Computed values

According to LDA, beta-beryllium oxide (+1% [110] uniaxial strain) has an average volume per atom of 7 Å³ per atom. In the lab, unstrained BeO (P42/mnm) shows a volume of 6.97 Å³/atom (diffraction).